DFT results

NaAlSiO4 in P213 | r²SCAN shifted to the HSE06 gap | E<sub>onset</sub> (direct absorption, α = 10/μm): 7.91 eV | absorption coefficient at 589 nm from direct transitions: 0.00 per μm | ideal PCE at 0.5 μm absorber thickness (direct transitions only): 0.0 %
BaGa<sub>4</sub>O<sub>7</sub> in Pmn2<sub>1</sub>, K<sub>Ba</sub> | r²SCAN with HSE06 band edges (remark: further charges may be stable) | N<sub>unpaired</sub> (q = 0): 1 | N<sub>unpaired</sub> (q = -1): 0.00
ordered W<sub>0.5</sub>Mo<sub>0.5</sub>O<sub>2</sub> in P-1 | DFT (r2SCAN) | heat of formation: -2.12 eV per atom
WC-type ZrS, -2% equibiaxial strain in (10-10) | PET-OMAD-S (machine-learned potential) | minimum optical phonon frequency ω<sub>min</sub> at the Γ point (imaginary modes negative): 342.7 1/cm
ordered Cd<sub>0.75</sub>Hg<sub>0.25</sub>Te in Amm2 | MS-PBEl | heat of formation: -0.36 eV per atom
La<sub>2</sub>Ni<sub>4</sub>IrSn<sub>3</sub> in P-4m2 | DFT (r2SCAN) | electronic DOS at the Fermi energy: 0.82 per eV per atom
BiTeI in P3m1 | revPBE (remark: it relaxed far from the starting structure) | ε(0): 18.2
Ag2Te3 in Immm | r²SCAN+rVV10 | CIE 1976 lightness: 86 | a*: -3 | CIELAB b* (+ yellow, − blue): 12 | metric chroma C*<sub>ab</sub>: 12
InGaAlVAs<sub>4</sub> in Pm, +1.6% [100] uniaxial strain | SevenNet-0 (machine-learned potential) | minimum optical phonon frequency ω<sub>min</sub> at the Γ point (imaginary modes negative): 43.29 1/cm
MoNi<sub>7</sub> in Fm-3m | SevenNet-0 (machine-learned potential) | longitudinal acoustic velocity (polycrystalline average): 5.682 km s⁻¹ | aggregate shear-wave velocity V<sub>S</sub>: 2.647 km s⁻¹ | Debye temperature Θ<sub>D</sub> from the average sound velocity: 393.5 K
Sr<sub>3</sub>Co(CN)<sub>3</sub> in P6<sub>3</sub>/m | DFT (r2SCAN) | dimensionless Fröhlich coupling strength for electrons: 1.81 | conduction-band polaron binding energy: 76 meV | electron polaron effective mass: 1.3 m_e | dimensionless Fröhlich hole–phonon coupling constant: 3.90 | stabilisation energy of the hole polaron: 168 meV | hole-polaron mass m<sub>pol</sub>: 11 m_e
Sb<sub>2</sub>Se<sub>3</sub> in P-3m1 | rev-vdW-DF2 | volume: 27.8 Å^3/atom [experimental value: Sb2Se3 (Pnma): volume = 26.92 Å³/atom (diffraction)]
Pu<sub>2</sub>Cl<sub>3</sub>F in C2/m | r²SCAN+rVV10 | volume: 24.6 Å^3/atom
amorphous B29N25H23Si23 at 1.845 g/cm³ | r²SCAN+rVV10 (remark: a learned potential made the glass) | harmonic lattice specific heat C<sub>V</sub> at 100 K: 0.282 J/g·K | harmonic lattice specific heat C<sub>V</sub> at 150 K: 0.462 J/g·K | harmonic lattice specific heat C<sub>V</sub> at 200 K: 0.630 J/g·K | harmonic lattice specific heat C<sub>V</sub> at 250 K: 0.780 J/g·K | harmonic lattice specific heat C<sub>V</sub> at room temperature: 0.911 J/g·K | harmonic lattice specific heat C<sub>V</sub> at 400 K: 1.12 J/g·K
NiAs-type TiSe, neutral V<sub>Se</sub>, under selenium-rich conditions | DFT (r2SCAN) (remark: Another defect let the crystal relax to a form that is 12 meV per atom lower, so the crystal is unstable at 0 K, and these numbers are for the undistorted form) | formation energy of the unrelaxed defect: 4.51 eV | change in net magnetic moment: 0.3 Bohr magnetons
La<sub>4</sub>Cu<sub>2</sub>N in I4/mmm | DFT (r2SCAN) | plasma frequency: 3.10 eV | RMS Fermi velocity: 3.34 ×10⁵ m/s | ρ<sub>0</sub> × λ: 19.2 ×10⁻¹⁶ Ω m² | lowest plasma frequency ω<sub>p</sub>: 1.75 eV | highest plasma frequency ω<sub>p</sub> in any direction: 3.59 eV | ρλ product along the best axis: 14.8 ×10⁻¹⁶ Ω m²
K4BaU3O12 in Im-3m, holes | r²SCAN + spin-orbit coupling | thermoelectric power at 900 K and a carrier density of 1e+18 cm⁻³: 717 μV/K | thermoelectric power at 900 K and a carrier density of 1e+19 cm⁻³: 519 μV/K | thermoelectric power at 900 K and a carrier density of 1e+20 cm⁻³: 322 μV/K | thermoelectric power at 900 K and a carrier density of 1e+21 cm⁻³: 133 μV/K
ML Bi<sub>2</sub>Te<sub>3</sub> supported on Ga(010) | r²SCAN+rVV10 with HSE06 band edges (remark: this method failed a lab check: a barrier's change between two contacts, against spectra) | hole Schottky barrier: 1.37 eV
Ta2Cr4C3As3 in C2/c | DFT (r2SCAN) | electronic DOS at the Fermi energy: 0.49 per eV per atom
SrAu<sub>2</sub>O<sub>4</sub>(110) with a NiAl(110) overlayer | r²SCAN+rVV10 | d<sub>min</sub> (film–substrate): 1.73 Å | interfacial dipole energy: -0.252 eV
Sc<sub>4</sub>InSnN in Cmcm, 119Sn Mössbauer spectroscopy | DFT (r2SCAN) | δ<sub>IS</sub> (Sn, rel. to CaSnO<sub>3</sub> or SnO<sub>2</sub>): 1.77 mm/s | Sn quadrupole splitting: 0.33 mm/s | tin electric field gradient (V<sub>zz</sub>): -4.00 ×10²¹ V/m² | asymmetry parameter η of the Sn EFG tensor: 0.02
a-Hf<sub>0.6</sub>Mg<sub>0.4</sub>O<sub>1.6</sub>–GaN interface | DFT (r2SCAN) (remark: a learned potential made the glass) | ρ (insulator): 7.271 g/cm³ | ε<sub>∞</sub> of the gate dielectric: 3.674
LaCuO<sub>2</sub> in Pmma | DFT-LDA | heat of formation: -2.22 eV per atom
GdY<sub>2</sub>Pd<sub>3</sub>In<sub>3</sub> in Amm2 | DFT (r2SCAN) | electronic DOS at the Fermi energy: 0.67 per eV per atom